We ran r2SCAN+U on Cu3MgMn4O12 (Im-3) and found that its G-modulus is 123 GPa, its modulus of elasticity in tension is 313 GPa, its Poisson's ratio ν is 0.27, its mass density is 5.67 g/cm3, its bulk modulus under hydrostatic loading is 225 GPa and its universal anisotropy index A^U is 0.15.
We ran r2SCAN on La<sub>2</sub>MnIr<sub>3</sub> intermetallic (R-3m) and found that its G-modulus is 46.0 GPa, its modulus of elasticity in tension is 125 GPa, its Poisson's ratio ν is 0.36, its mass density is 13.2 g/cm3, its bulk modulus under hydrostatic loading is 143 GPa and its universal anisotropy index A^U is 1.1.
We ran r2SCAN on Ir<sub>5</sub>Zn intermetallic (P4/mmm) and found that its G-modulus is 159 GPa, its modulus of elasticity in tension is 406 GPa, its Poisson's ratio ν is 0.28, its mass density is 20.1 g/cm3, its bulk modulus under hydrostatic loading is 301 GPa and its universal anisotropy index A^U is 0.21.
We ran r2SCAN on mu-Mo<sub>6</sub>Fe<sub>7</sub> and found that its G-modulus is 91 GPa.
We ran r2SCAN on Ca3Ag2Ga9 (Immm) and found that its G-modulus is 44.0 GPa, its modulus of elasticity in tension is 108 GPa, its Poisson's ratio ν is 0.23, its mass density is 5.94 g/cm3, its bulk modulus under hydrostatic loading is 66.1 GPa and its universal anisotropy index A^U is 0.21.
We ran r2SCAN on FeCo<sub>4</sub> intermetallic (I4/m) and found that its G-modulus is 110 GPa, its modulus of elasticity in tension is 279 GPa, its Poisson's ratio ν is 0.27, its mass density is 8.70 g/cm3, its bulk modulus under hydrostatic loading is 202 GPa and its universal anisotropy index A^U is 0.98.
We ran r2SCAN on Hf<sub>2</sub>NiAu<sub>3</sub> intermetallic (P4mm) and found that its G-modulus is 63.4 GPa, its modulus of elasticity in tension is 170 GPa, its Poisson's ratio ν is 0.34, its mass density is 16.1 g/cm3, its bulk modulus under hydrostatic loading is 174 GPa and its universal anisotropy index A^U is 1.5.
When Zr<sub>15</sub>N<sub>16</sub> (zirconium nitride) (P-1) is calculated with r2SCAN, the G-modulus is 156 GPa and the modulus of elasticity in tension is 387 GPa.
We ran r2SCAN on Hf3TiSn4O12 (R-3) and found that its G-modulus is 21 GPa and its modulus of elasticity in tension is 52 GPa.
We ran r2SCAN on CaCuGeO4·H2O (P2_1/c, #14) and found that its G-modulus is 43.1 GPa, its modulus of elasticity in tension is 111 GPa, its Poisson's ratio ν is 0.28, its mass density is 3.86 g/cm3, its bulk modulus under hydrostatic loading is 83.6 GPa and its universal anisotropy index A^U is 0.40.
We ran r2SCAN+rVV10 on KZnBe<sub>3</sub>F<sub>9</sub> (potassium zinc beryllium fluoride) (P-6c2) and found that its G-modulus is 23 GPa and its modulus of elasticity in tension is 61 GPa.
When Zn<sub>3</sub>CoFe<sub>8</sub>O<sub>16</sub> (zinc cobalt iron oxide) (P-4m2) is calculated with r2SCAN+U, the G-modulus is 75 GPa and the modulus of elasticity in tension is 197 GPa.
When ZrNbGa intermetallic (I4/mmm) is calculated with r2SCAN, the G-modulus is 48.8 GPa, the modulus of elasticity in tension is 131 GPa, the Poisson's ratio ν is 0.34, the mass density is 7.44 g/cm3, the bulk modulus under hydrostatic loading is 139 GPa and the universal anisotropy index A^U is 11.
When selenate jarosite RbFe<sub>3</sub>(SeO<sub>4</sub>)<sub>2</sub>(OH)<sub>6</sub> is calculated with r2SCAN+U, the G-modulus is 36.3 GPa, the modulus of elasticity in tension is 87.6 GPa, the Poisson's ratio ν is 0.21, the mass density is 3.71 g/cm3, the bulk modulus under hydrostatic loading is 43.3 GPa and the universal anisotropy index A^U is 0.84.
When La<sub>4</sub>Co<sub>2</sub>Sn<sub>5</sub> intermetallic (C2/m) is calculated with r2SCAN, the G-modulus is 33 GPa and the modulus of elasticity in tension is 84 GPa.
When GeSb2Te4 (stable, layered, R-3m) is measured, the density is 6.467 g/cm³ (calculated from lattice parameters). When GeSb<sub>2</sub>Te<sub>4</sub> (Pbam) is calculated with r2SCAN+rVV10, the G-modulus is 7.8 GPa, the modulus of elasticity in tension is 20.8 GPa, the Poisson's ratio ν is 0.33, the mass density is 5.88 g/cm3, the bulk modulus under hydrostatic loading is 18.6 GPa and the universal anisotropy index A^U is 8.8.
When C<sub>13</sub>H<sub>24</sub>OS<sub>2</sub> (P2<sub>1</sub>) is calculated with r2SCAN+rVV10, the G-modulus is 5.9 GPa, the modulus of elasticity in tension is 15.0 GPa, the Poisson's ratio ν is 0.28, the mass density is 1.32 g/cm3, the bulk modulus under hydrostatic loading is 11.3 GPa and the universal anisotropy index A^U is 0.73.
As measured, Zr (P6/mmm) has a shear modulus of 45.1 GPa (ultrasonic interferometry at 6.9-10.9 GPa) and a Young's modulus of 118.3 GPa (ultrasonic velocities). When omega-Zr (P6/mmm) is calculated with r2SCAN, the G-modulus is 50 GPa and the modulus of elasticity in tension is 129 GPa.
We ran r2SCAN on Mn<sub>7</sub>GeN<sub>2</sub> (P4/mmm) and found that its G-modulus is 65.2 GPa, its modulus of elasticity in tension is 163 GPa, its Poisson's ratio ν is 0.25, its mass density is 6.37 g/cm3, its bulk modulus under hydrostatic loading is 108 GPa and its universal anisotropy index A^U is 0.29.
When PrInO<sub>3</sub> perovskite is calculated with r2SCAN, the G-modulus is 64.6 GPa, the modulus of elasticity in tension is 171 GPa, the Poisson's ratio ν is 0.32, the mass density is 7.27 g/cm3, the bulk modulus under hydrostatic loading is 161 GPa and the universal anisotropy index A^U is 0.12.
When SrWN<sub>3</sub> (strontium tungsten nitride) (P1) is calculated with r2SCAN+rVV10, the G-modulus is 62 GPa and the modulus of elasticity in tension is 157 GPa.
When Co<sub>3</sub>B<sub>7</sub>O<sub>13</sub>I (R3c) is calculated with r2SCAN+U, the G-modulus is 99 GPa and the modulus of elasticity in tension is 245 GPa.
We ran r2SCAN+rVV10 on Cs2ZnSnS4 (C2) and found that its G-modulus is 8 GPa and its modulus of elasticity in tension is 21 GPa.
When Ca2RhIr3P4 (P-4m2) is calculated with r2SCAN, the G-modulus is 63.7 GPa, the modulus of elasticity in tension is 170 GPa, the Poisson's ratio ν is 0.33, the mass density is 9.09 g/cm3, the bulk modulus under hydrostatic loading is 169 GPa and the universal anisotropy index A^U is 0.16.
When Ti8In4CN3 (P-3m1) is calculated with r2SCAN, the G-modulus is 94.4 GPa, the modulus of elasticity in tension is 232 GPa, the Poisson's ratio ν is 0.23, the mass density is 6.41 g/cm3, the bulk modulus under hydrostatic loading is 144 GPa and the universal anisotropy index A^U is 0.08.
We ran r2SCAN on La<sub>2</sub>MgNi<sub>3</sub>As<sub>4</sub> (lanthanum magnesium nickel arsenide) (P-4m2) and found that its G-modulus is 48.6 GPa, its modulus of elasticity in tension is 126 GPa, its Poisson's ratio ν is 0.29, its mass density is 7.11 g/cm3, its bulk modulus under hydrostatic loading is 101 GPa and its universal anisotropy index A^U is 0.17.
When TiFe<sub>14</sub>Al intermetallic (Cmmm) is calculated with r2SCAN, the G-modulus is 76 GPa and the modulus of elasticity in tension is 197 GPa.
We ran r2SCAN on NdScSi (neodymium scandium silicide) (I4/mmm) and found that its G-modulus is 49 GPa and its modulus of elasticity in tension is 120 GPa.
When Cu<sub>2</sub>Ta<sub>3</sub>S<sub>6</sub> (copper tantalum sulfide) (Cmc2<sub>1</sub>) is calculated with r2SCAN, the G-modulus is 57.6 GPa, the modulus of elasticity in tension is 146 GPa, the Poisson's ratio ν is 0.27, the mass density is 7.51 g/cm3, the bulk modulus under hydrostatic loading is 106 GPa and the universal anisotropy index A^U is 0.67.
We ran r2SCAN+rVV10 on BaGdAuSe<sub>3</sub> (barium gadolinium gold selenide) (Cmcm) and found that its G-modulus is 25.8 GPa, its modulus of elasticity in tension is 66.5 GPa, its Poisson's ratio ν is 0.29, its mass density is 7.56 g/cm3, its bulk modulus under hydrostatic loading is 52.4 GPa and its universal anisotropy index A^U is 0.82.
When ScNbCr<sub>4</sub> intermetallic (F-43m) is calculated with r2SCAN, the G-modulus is 60.7 GPa, the modulus of elasticity in tension is 134 GPa, the Poisson's ratio ν is 0.11, the mass density is 6.41 g/cm3 and the universal anisotropy index A^U is 0.06.
When Y<sub>8</sub>P<sub>3</sub>SeS<sub>4</sub> (R-3m) is calculated with r2SCAN, the G-modulus is 59.5 GPa, the modulus of elasticity in tension is 147 GPa, the Poisson's ratio ν is 0.23, the mass density is 4.73 g/cm3, the bulk modulus under hydrostatic loading is 91.2 GPa and the universal anisotropy index A^U is 0.77.